Laboratory data

SrH18O10 (P4/ncc, 116 atoms per cell, 100 K, diffraction) by measurement -> unit cell volume 932.2 Å³
WS2O9 (P21/c, Z = 4, 153 K, diffraction) by measurement -> unit cell volume 660.7 Å³